Computed values

C9H14AgN3O5 [P-1] was studied in r2SCAN+rVV10, where its stiffness matrix element C11 equals 53.2 GPa, its stiffness matrix element C12 equals 12.2 GPa, its stiffness matrix element C13 equals 11.9 GPa, its stiffness matrix element C22 equals 22.0 GPa, its stiffness matrix element C23 equals 15.7 GPa and its stiffness matrix element C33 equals 28.5 GPa.
Cu2AlGeTe4 [I-42m] was studied in r2SCAN+rVV10, where its unscreened Drude plasma energy equals 2.29 eV, its lowest principal unscreened plasma frequency equals 1.00 eV, its lowest plasmon frequency equals 15.85 eV, its onset of interband transitions equals 0.68 eV, its solar absorptance α_s (opaque) equals 68 % and its fraction of daylight transmitted by a 10-nm-thick film equals 56 %.
full-Heusler Ni2ZrGa was studied in r²SCAN, where its frequency of the most intense Raman mode equals 74 1/cm.
Within DD-RSH-CAM, a native O interstitial (O_i) in massicot (lead(II) oxide) is found to have a (+2/0) CTL above the VBM of 1.04 eV, a (+2/0) CTL below the CBM of 2.34 eV, a (0/−2) CTL above the VBM of 2.27 eV and a (0/−2) CTL below the CBM of 1.11 eV.
Within WC, the (11-20) surface of Al4PAs3 [P3m1] (6.0 Å film) is found to have a calculated minimum direct band gap of 1.150 eV.
TiIrF5 [C2/c] was studied in r2SCAN+U, where its net spin moment equals 0.0 μ_B/atom.
Mg3Au2Zn2(100) [Cmmm] (10.1 Å thick) was studied in r²SCAN (remark: doubtful), where its DOS near E_F (about ±0.2 eV) equals 0.307 states/eV per atom.
hexagonal Ru7B3(0001)/rhombohedral NaTmS2(0001) was studied in r2SCAN+rVV10, where its shortest nearest-neighbour distance across the interface equals 2.55 Å and its interface dipole potential equals 3.49 eV.
β-yttrium disilicate [C2/m] (temperature: 300) was studied in r²SCAN, where its κ_L along c at 300 K (r2SCAN-BTE) equals 8.01 W/(m K) and its r2SCAN lattice thermal conductivity to linear CTE ratio κ_L/α at 300 K equals 4.82 MW/m. In the lab, Y2Si2O7 (C2/m) shows a thermal conductivity of 6.5 W/(m K) (polycrystal, 295 K, TDTR on single grains).
Within DD-RSH-CAM, a F vacancy defect (VF) in rhombohedral yttrium oxyfluoride [R-3m] (remark: further charges may be stable) is found to have a zero-phonon line for hole capture in charge state 0 of 6.50 eV, a Franck-Condon shift d_FC for capture of a hole by a center of charge 0 of 1.73 eV, a mean phonon energy E_ph for capture of a hole by the 0 charge state of 44 meV, a lower-bound Huang-Rhys factor for capture of a hole by the defect with charge 0 of 39.1, a classical hole capture barrier (q = 0) of 3.29 eV and a peak emission energy E_em for hole capture at charge 0 (if radiative) of 4.77 eV.
Fr2TlRhF6 [Fm-3m] was studied in r²SCAN, where its electric field gradient V_zz at Fr equals 0.00 ×10²¹ V/m², its electric field gradient V_zz at Tl equals 0.00 ×10²¹ V/m², its electric field gradient V_zz at Rh equals 0.00 ×10²¹ V/m², its electric field gradient V_zz at F equals 14.5 ×10²¹ V/m² and its asymmetry parameter of the electric field gradient at F equals 0.00.
Within r²SCAN, Ba2Pd3In6 [P-62m] is found to have a ρ × λ (worst axis) of 25.7 ×10⁻¹⁶ Ω m².
Ba3MgRhO6 [R-3c] was studied in r²SCAN, where its net spin moment equals 0.1 μ_B/atom.
Within HSE, LuPO4 [P4/nbm] is found to have a lowest optical phonon frequency at Γ (imaginary shown as negative) of 100.2 1/cm.
Within r²SCAN, La4Ni3Ru [Pmm2] is found to have a V/N of 23 A^3/atom.
Within r²SCAN, K3AgO [Pm-3m] is found to have a net spin moment of 0.0 μ_B/atom.
Within PET-OMat-S (machine-learned potential), Ca2Zn3 [P-3m1] is found to have a lowest optical phonon frequency at Γ (imaginary shown as negative) of 69.83 1/cm.
yttrium pentaborate (YB5O9) [P21/c] was studied in r²SCAN, where its electron effective mass in a direction tilted 8 degrees from the c axis equals 2.4 m_e, its electron effective mass m_e* along the b direction equals 4.5 m_e and its electron effective mass at 8° from the normal to the bc plane equals 12 m_e.
NbMo14Cr [P4/mmm] was studied in r²SCAN, where its E_form equals 0.0 eV/atom.
In2AlPAs2 [Imm2] was studied in DFT-LDA, where its calculated band-gap energy equals 0.4 eV.
Within r2SCAN+rVV10, orthorhombic MoO3(100)/cubic LiAlGe(100) is found to have a work of separation W_sep of 1.65 J m-2, a shortest nearest-neighbour distance across the interface of 1.72 Å and an interface dipole potential of 2.33 eV.
Within DFT-LDA, Mg2LaZn3 [P6/mmm] is found to have a DOS near E_F (about ±0.4 eV) of 0.447 states/eV per atom.
Within r²SCAN, SrTaO3 [Imma] is found to have a Sr 4d projected DOS at the Fermi level (states/eV per Sr atom) of 0.062, a Ta 5d projected DOS at the Fermi level (states/eV per Ta atom) of 0.89 and an O 2p projected DOS at the Fermi level (states/eV per O atom) of 0.046.
Within r2SCAN+rVV10, ordered Hf0.5Ti0.5Ag5 [I4/mmm] ([001] axis strained uniaxially by +1%) is found to have a V/N of 17 A^3/atom.